{"compound": "PdPt₃As₈", "space_group": "R3̄, No. 148", "method": "PET-OMAD-S (machine-learned potential)", "mean linear thermal expansivity at 300 K [ppm/K]": 8.204, "mode-averaged Grüneisen parameter at T = 300 K": 1.549, "Cp at 300 K [J/(mol K)]": 282.2, "entropy at 298.15 K [J/(mol K)]": 369.6}
{"compound": "Sc₃Ru₂PdIn₃", "space_group": "P6̄2m, No. 189", "method": "r2SCAN", "energy above the hull (EAH) [meV atom⁻¹]": 72, "energy of cohesion [eV atom⁻¹]": 4.54, "Fermi-level density of states [per eV per atom]": 0.84, "bare electronic specific heat coefficient γ [mJ/(mol K²)]": 17.73, "ρ_calc [g/cm3]": 7.69}
{"compound": "BaRhCl₆", "space_group": "R3̄m, No. 166", "method": "PBEsol+DMFT", "electronic heat capacity coefficient [mJ/(mol K²)]": 36.392}
{"compound": "YNiRhGe₂", "space_group": "I4̄m2, No. 119", "method": "r2SCAN", "energy above the hull (EAH) [meV atom⁻¹]": 42, "energy of cohesion [eV atom⁻¹]": 5.19, "Fermi-level density of states [per eV per atom]": 0.49, "bare electronic specific heat coefficient γ [mJ/(mol K²)]": 5.80, "ρ_calc [g/cm3]": 7.85}
{"compound": "MgBeO₂", "space_group": "I4̄2d, No. 122", "method": "r²SCAN, quasi-harmonic to first order, at constant pressure, with the electrons' part, if any", "r2SCAN-calculated heat capacity Cp at 300 K [J/(mol K)]": 63.6}
{"compound": "Nb₂Fe", "space_group": "I4/mcm, No. 140", "method": "PBEsol+DMFT", "electronic heat capacity coefficient [mJ/(mol K²)]": 8.631}
{"compound": "KFe(HPO₃)₂", "space_group": "P6₃mc, No. 186", "method": "r²SCAN+U", "phonon entropy at 50 K [J/(mol K)]": 19, "phonon entropy at 100 K [J/(mol K)]": 62, "phonon entropy at 200 K [J/(mol K)]": 144, "phonon entropy at 298 K [J/(mol K)]": 210, "phonon entropy at 600 K [J/(mol K)]": 359, "phonon entropy at 1000 K [J/(mol K)]": 491}
{"compound": "GeSn2SiO8", "space_group": "Cmm2", "method": "r2SCAN", "lowest zone-centre optic mode frequency (negative when imaginary) [cm⁻¹]": 146.7, "mean linear thermal expansivity at 300 K [ppm/K]": 4.432, "mode-averaged Grüneisen parameter at T = 300 K": 1.105, "Cp at 300 K [J/(mol K)]": 206.5, "entropy at 298.15 K [J/(mol K)]": 170.2}
{"compound": "Zr3Rh2Cu", "space_group": "P4/mmm", "method": "PBEsol+DMFT", "electronic heat capacity coefficient [mJ/(mol K²)]": 11.964}
{"compound": "B2 AuCd", "space_group": "Pm-3m", "method": "r2SCAN", "energy above the hull (EAH) [meV atom⁻¹]": 5, "energy of cohesion [eV atom⁻¹]": 2.46, "Fermi-level density of states [per eV per atom]": 0.24, "bare electronic specific heat coefficient γ [mJ/(mol K²)]": 1.14, "ρ_calc [g/cm3]": 13.64, "E_form (SOC) [eV atom⁻¹]": -0.201, "expt.": "formation enthalpy = -37.8 kJ/mol; AuCd (trigonal, P31m): density = 14.02 g/cm³ (298 K, X-ray density, X-ray diffraction)"}
{"compound": "NaLiBaSn", "space_group": "F4̄3m, No. 216", "method": "r2SCAN", "energy above the hull (EAH) [meV atom⁻¹]": 51, "energy of cohesion [eV atom⁻¹]": 2.44, "Fermi-level density of states [per eV per atom]": 0.07, "bare electronic specific heat coefficient γ [mJ/(mol K²)]": 0.68, "ρ_calc [g/cm3]": 4.21, "E_form (SOC) [eV atom⁻¹]": -0.453}
{"compound": "β-Ta₂N", "method": "r²SCAN, harmonic, at constant volume", "r²SCAN-calculated harmonic lattice heat capacity Cv at 298 K [J/(mol K)]": 60.9, "expt.": "Ta2N (P63/mmc): heat capacity = 67.8 J/(mol K) (300 K, bulk material)"}